DFT results

Crystal  Symmetry  Case  Theory  Cell volume per atom [Å³/atom]  measured
Ta6VMo5  No. 71  -  DFT-r2SCAN  17  -
ordered CsCuClI0.5Br0.5  No. 38  +1.5% uniaxial strain along [001]  DFT-r2SCAN  32  -
ZnO  No. 62  -  DFT-r2SCAN  12  ZnO (P63mc): volume 11.90 Å³/atom (293 K, diffraction)
Be2ZnCd5S8  C2  -  DFT-PBEsol  21  -
ordered In0.6Ga0.4Sb0.4As0.6  No. 8  -  DFT-r2SCAN  29  -
Hf5Pt3  No. 115  -  DFT-PBEsol  18  -
rock-salt SnSe  Fm-3m  -1.2% uniaxial strain along [110]  DFT (LDA)  25  unstrained SnSe (Fm-3m): volume 27.27 Å³/atom (diffraction)
YMg2  No. 62  -  DFT-r2SCAN  26  YMg2 (P63/mmc): volume 25.47 Å³/atom (diffraction)